Computed values

Q: What does r2SCAN+D3(BJ)-ATM+SOC give for Ta3VW4 (110) (space group P4/mmm, tetragonal) (4.5 Å thick layer) (remark: doubtful)?
A: The density of states within about 0.2 eV of the Fermi level is 1.183 states/eV per atom.

Q: What does r2SCAN+rVV10 give for ZnGa4As4S (space group R3m, rhombohedral)?
A: The volume is 21.9 Å³ per atom.

Q: What does r2SCAN + spin-orbit coupling give for electrons in Mg3CdS4 (space group P-43m)?
A: The Seebeck coefficient at 300 K (doping 1e+18 per cm³) is -321 μV/K, the Seebeck coefficient at 300 K (doping 1e+19 per cm³) is -142 μV/K and the Seebeck coefficient at 300 K (doping 1e+20 per cm³) is -38 μV/K.

Q: What does r2SCAN+rVV10 give for Cs2GeSe4 (space group C2/m)?
A: The mean on site force constant (Cs) is 26 N/m, the mean on site force constant (Ge) is 225 N/m and the mean on site force constant (Se) is 104 N/m.

Task: estimate the LDA result for Sc3InAl2N6 (space group P-3m1, trigonal).
Answer: mean electron effective mass 0.46 electron masses

Q: What does optB86b-vdW give for Li2Pt3B (space group P4332)?
A: The lattice constant a is 6.803 Å.
Measurements on it find a = 6.755 Å (diffraction).

Q: What does r2SCAN+U give for LiNpSn2Cl8 (space group P-1)?
A: The electrons per atom (filled shells, Np 6d) is 1.6, the electrons per atom (filled shells, Np 5f) is 4.2, the band centre from the valence band top (filled shells, Np 5f) is -0.35 eV, the electrons per atom (filled shells, Sn 5s) is 1.9, the band centre from the valence band top (filled shells, Sn 5s) is -5.02 eV and the electrons per atom (filled shells, Sn 5p) is 1.3.

Task: estimate the r²SCAN result for Mn2Au3 (space group I4/mmm, tetragonal).
Answer: volume 16.7 Å³ per atom

Q: What does r²SCAN give for GdNiSn (space group Pnma, orthorhombic)?
A: The net magnetic moment is 0.00 μB per atom.

Q: What does r2SCAN+U+rVV10 give for Na6CoBr6Cl2 (space group R-3m)?
A: The formation energy is -1.64 eV per atom.

Task: estimate the SevenNet-l3i5 (machine-learned potential) result for Mg5Ga4Al4 (space group I4/m, tetragonal).
Answer: bulk modulus 50 GPa

Task: estimate the r²SCAN result for BaCu3Sb2 (space group C2/m).
Answer: field gradient Vzz (Ba) -2.28 ×10²¹ V/m², field gradient's asymmetry (Ba) 0.02, quadrupole coupling size (Ba) 13.0 MHz and highest NQR line (Ba) 6.51 MHz